Os (osmium) in P6_3/mmc / r2SCAN / elastic tensor component C11: 786 GPa / elastic tensor component C12: 240 GPa / elastic tensor component C13: 235 GPa / elastic tensor component C33: 889 GPa / elastic tensor component C44: 274 GPa; vs experiment: C11 = 749.5 GPa (single crystal, 300 K), C12 = 229.9 GPa (single crystal, 300 K), C13 = 217.8 GPa (single crystal, 300 K), C33 = 819.9 GPa (single crystal, 300 K), C44 = 270 GPa (single crystal)
CoHfSc in C2/m / r2SCAN / elastic tensor component C46: 3.1 GPa